CuZnO2 in I-42d | SevenNet-0 (machine-learned potential) | E_f -0.92 eV per atom
orthorhombic GaLaO3 | r2SCAN | net magnetization 0.00 μB/atom
α-PbF2, (010) plane strained biaxially by +0.5% | HSE06@PBE | calculated lowest direct bandgap 5.784 eV [experiment: unstrained PbF2 (Fm-3m): band gap = 5.84 eV (298 K, reflectance)]
KSc2InSe4 in P63/mmc | r2SCAN+rVV10 | density ρ 4.59 g/cm3 | E_hull (compound itself excluded from the hull) 18 meV/atom | cohesive energy per atom 4.48 eV per atom
NaOH·H2O in Cc, No. 9 | HSE06 | calculated bandgap energy 5.93 eV
RhLaSb in Pnma, No. 62 | r2SCAN+rVV10 | density ρ 8.68 g/cm3 | E_hull (compound itself excluded from the hull) -21 meV/atom | cohesive energy per atom 5.39 eV per atom | N(EF) 0.74 per eV per atom
Pb3As2 in R-3m, No. 166 | rev-vdW-DF2 | net magnetization 0.00 μB/atom
Ru2Mg11Tb3 in P4/mmm, No. 123 | r2SCAN (remark: 4f moments left out) | net magnetization 0.00 μB/atom
PbMg2 in Fm-3m, No. 225 | PET-OMAD-S (machine-learned potential) | compression modulus 39 GPa [experiment: bulk modulus = 38.6 GPa]
Pd3H2 in P-3m1, No. 164 | r2SCAN+rVV10 | net magnetization 0.00 μB/atom
Li2PtP in R3m | r2SCAN | solar absorptance of a flat surface 47 % | plasmonic quality factor −ε1/ε2 at 633 nm 0.79 | spectral reflectance at 633 nm 56 % | T_vis (daylight, 10 nm thick film) 59 % | reflectance contrast between polarisations at 633 nm 50 points | ωp,mid/ωp,max (principal values) 1
FeTlS2 in C2/m, No. 12 | r2SCAN | density ρ 5.49 g/cm3 | E_hull (compound itself excluded from the hull) -47 meV/atom | cohesive energy per atom 3.74 eV per atom [experiment: FeTlS2 (raguinite): density = 6.33 g/cm³ (from X-ray cell)]
BiTlXeO2 in Cmcm, No. 63 | r2SCAN+rVV10 | density ρ 6.75 g/cm3 | cohesive energy per atom 2.98 eV per atom
NaGeP in R3m, No. 160 | r2SCAN, of the electrons alone, at long wavelengths | refractive index n 3.003 | birefringence δ 0.699
half-Heusler TiPtSn in F-43m | mBJ | calculated TB-mBJ direct–fundamental bandgap difference ΔEg 0.61 eV
MgMnO2 in P4/mmm, double counting: following, kelvin: 600 | PBEsol+DMFT at 600 K, paramagnetic | DMFT band gap in the paramagnetic phase 3.0 eV | maximum persistent local magnetic moment along one axis in the paramagnetic state (DMFT) 4.8 μB | largest instantaneous local magnetic moment along one axis from DMFT 4.84 μB
Pb2IrBa5 in Fmmm, No. 69 | r2SCAN | density ρ 6.62 g/cm3 | E_hull (compound itself excluded from the hull) 35 meV/atom | cohesive energy per atom 3.42 eV per atom | N(EF) 0.25 per eV per atom
Ti2MoHg in Fm-3m | r2SCAN+rVV10 | V/N 16.6 A^3/atom
Be2LiKF6 in C2/c, No. 15, start: r²SCAN | G0W0 from r2SCAN | minimum direct gap from r²SCAN-based G₀W₀ 12.84 eV | ΔEg (direct minus fundamental, G0W0 from r²SCAN) 0.00 eV
Be3Cu4Ni5 in P4/mmm, No. 123 | r2SCAN | net magnetization 0.00 μB/atom
Na3PaSe4 in P2/c | r2SCAN+rVV10 | compression modulus 33 GPa
Al2PAs in R3m, +1% biaxial strain in the (0001) plane | PBEsol | lowest Γ-point phonon frequency excluding acoustic modes (imaginary reported as negative) 86.34 cm-1 | average high-frequency dielectric constant 8.963
Au3KS2 in P63mc, No. 186 | HSEsol | V/N 27.8 A^3/atom
NdRu2BeGa2 in P4/mmm | PBE | V/N 17.0 A^3/atom